Experimentally, Ti2Cd (I4/mmm) has a volume of 18.36 Å³/atom (diffraction). According to DFT-PBEsol, Ti2Cd [I4/mmm] has a cell volume per atom of 17.6 Å³/atom.

At the r2SCAN+rVV10 level, ordered K0.75Na0.25H [R-3m] shows a density of 1.51 g/cc, an energy above the lowest-energy combination of other phases of 25 meV/atom and a cohesive energy of the solid of 1.94 eV atom⁻¹.

According to DFT-r2SCAN, KAlGe [P-6m2] has a cell volume per atom of 28.9 Å³/atom.

According to PBE0@PBE, a sheet of Bi3AsSe6 (+4.8% uniaxial strain along a shortest lattice vector) (remark: doubtful) has an ionisation energy of 6.64 eV.

According to DFT-PBEsol, Sc2GaN3 [Immm] has a cell volume per atom of 10.6 Å³/atom.

According to DFT-HSE06, wollastonite (CaSiO3) [P-1] has a net spin moment of 0.00 μB per atom.

According to PBEsol+DMFT at 600 K, paramagnetic, CdMn4O5 [I4/m] (double counting: following, kelvin: 600) has a calculated energy gap of the paramagnetic state from dynamical mean-field theory of 2.3 eV, a maximum single-axis long-lived local moment of the paramagnetic phase from DMFT of 4.8 Bohr magnetons and a maximum instantaneous local moment along a single axis (DMFT) of 4.86 Bohr magnetons.

According to PBE+D3(BJ), a two-dimensional crystal of ZrSnS4 [P2/m] (2-layer) has a cleavage energy of 0.37 J/m².

According to PBE+D3(BJ), a sheet of SnPtS2Se2 [Pm] (2 layers) has a cleavage energy of 0.48 J/m².

At the DFT-PBEsol level, Ni4RhTe4 [Fm-3m] shows a cell volume per atom of 19.9 Å³/atom.

At the r2SCAN+rVV10 level, LiCa2CuSb4 [I-4m2] shows an E_form of -0.64 eV atom⁻¹.

According to DFT-r2SCAN, CaPt2As2 [P4/nmm] has a cell volume per atom of 19.3 Å³/atom.

According to DFT-HSE06, NaSi2N3 [Imm2] has a calculated E_g^dir of 4.47 eV, a density of 3.16 g/cc and an energy above the lowest-energy combination of other phases of 97 meV/atom.

At the PET-OMAD-S (machine-learned potential) level, L12 YIn3 shows a compression modulus of 60 GPa.

At the DFT-r2SCAN level, Ba3Ir4Tl4 [I-43m] shows a density of 11.26 g/cc, a cohesive energy of the solid of 4.12 eV atom⁻¹ and a D(E_F) of 0.89 per eV per atom.

According to DFT-r2SCAN, BaIn2P2 [P21/m] has a density of 5.13 g/cc, an energy above the lowest-energy combination of other phases of -17 meV/atom and a cohesive energy of the solid of 3.49 eV atom⁻¹.

According to PW91, L12 NbRh3 (constrained to the HfRh3 lattice) has a calculated E_gap of 0.00 eV.

At the DFT-r2SCAN level, hP16-tungsten triboride shows an E_form of -0.30 eV atom⁻¹.

At the vdW-DF3-opt2 level, Ta2SeS5 [P21/m] shows a cell volume per atom of 19.2 Å³/atom.

At the DFT-PBEsol level, zincblende gallium antimonide (uniaxially strained by +2.25% along [111], zero transverse strain) shows an average nearest-neighbour interatomic distance of 2.660 Å, a shortest Sb–neighbor distance in the first coordination shell of 2.660 Å and a distance from Sb to its farthest first-shell neighbor of 2.683 Å.

At the r2SCANh level, SrMg2Cl6 [P-31m] shows a calculated E_g^dir of 7.02 eV and a density of 2.55 g/cc.

According to PBEsol+D3, an Al_{Si} center in silica [P6322] (1 of 12 replaced) has a total magnetic moment per cell of 1 Bohr magnetons.

At the r2SCAN+U level, Rb2CrO3 [C2/c] shows a density of 4.41 g/cc and an energy above the lowest-energy combination of other phases of 12 meV/atom.

At the DFT-r2SCAN level, Na2FeO2(OH) [Cc] shows a density of 2.88 g/cc, an energy above the lowest-energy combination of other phases of 77 meV/atom and a cohesive energy of the solid of 4.09 eV atom⁻¹.